Crystal & Symmetry & Case & Theory & Average volume per atom [Å³/atom] & measured \\
\hline
pyrochlore Lu$_{2}$V$_{2}$O$_{7}$ & Fd$\bar{3}$m & at 2 GPa & DFT-r2SCAN & 11 & - \\
Ba$_{3}$LaCuAs$_{4}$ & P2/c & - & DFT-r2SCAN & 32 & - \\
Ba$_{2}$AuIn$_{5}$ & Cmcm & - & DFT-r2SCAN & 30 & - \\
Y$_{3}$BiO$_{6}$ & Pm & - & r2SCAN+rVV10 & 14 & - \\
silver selenide & P4/nmm & - & r2SCAN+rVV10 & 23 & Ag2Se (P212121): volume = 19.80 Å³/atom (diffraction) \\
MoPt$_{3}$ & Pmmn & (100) biaxial strain, ε = +1.6% & HISS & 15 & - \\
Th$_{6}$OsCl$_{15}$ & Im$\bar{3}$m & - & r2SCAN+rVV10 & 32 & - \\
Fe2NiGe2 & Pmma & - & DFT-r2SCAN & 13 & - \\
beta-gallium selenide & P6$_{3}$/mmc & at 2 GPa & rev-vdW-DF2 & 24 & GaSe (P63/mmc) at ambient pressure: volume = 24.24 Å³/atom (diffraction) \\
NbMnFeSn & F$\bar{4}$3m & - & DFT-r2SCAN & 16 & - \\
V$_{3}$Mo$_{5}$ & P4/mmm & - & PET-OMat-S (machine-learned potential) & 15 & - \\
YCo$_{2}$In & Pmma & - & DFT-PBEsol & 17 & - \\
InAsTe$_{3}$ & R3m & - & optB86b-vdW & 29 & - \\
Mn2AlGe & I4mm & +1% uniaxial strain along [110] & HSEsol & 13 & - \\
NaTi$_{9}$S$_{16}$ & P$\bar{3}$m1 & - & DFT-r2SCAN & 20 & - \\
RbPaO$_{3}$ & Pm$\bar{3}$m & - & DFT-r2SCAN & 17 & - \\
YPd$_{3}$Ga$_{4}$ & P4/mmm & - & DFT-r2SCAN & 18 & - \\
Pd7Hg & Fm-3m & - & DFT-PBEsol & 15 & - \\
Rb2CuVS4 & Fddd & - & r2SCAN+D4 & 26 & volume = 26.55 Å³/atom (293 K, diffraction) \\
La$_{3}$GaSi$_{3}$ & Imm2 & - & DFT-r2SCAN & 25 & - \\
CuZn2P2O8 & P-1 & -2.4% biaxial strain in the (100) plane & MACE-MPA-0 (machine-learned potential) & 11 & - \\
K$_{2}$NaH$_{3}$F$_{6}$ & C2/m & - & DFT-PBEsol & 15 & - \\
BaSr$_{5}$Te$_{6}$ & C2/m & - & r2SCAN+rVV10 & 38 & - \\
Pu2Rh2In & P4/mbm & - & DFT-r2SCAN & 21 & - \\
Gd1.167Y1.833GaO6 & Cmc21 & random alloy & DFT-r2SCAN & 13 & - \\
Sr2Pd4As3Pb & P-4m2 & -1.5% biaxial strain in the (110) plane & MS-B86bl & 21 & - \\
MnTi4Te8 & C2/m & - & r2SCAN+rVV10 & 26 & - \\
Hg$_{3}$Cd$_{2}$Te$_{5}$ & R$\bar{3}$m & - & DFT-PBEsol & 27 & - \\
CaFeRhP2 & F222 & I-4m2 order & DFT-r2SCAN & 15 & - \\
Ti5ON4 & I4/m & - & DFT-r2SCAN & 10 & - \\
LaLuInF$_{7}$ & Amm2 & - & SevenNet-0 (machine-learned potential) & 19 & - \\
stannite-type Cu$_{2}$ZnGeTe$_{4}$ & - & - & r2SCAN+rVV10 & 27 & - \\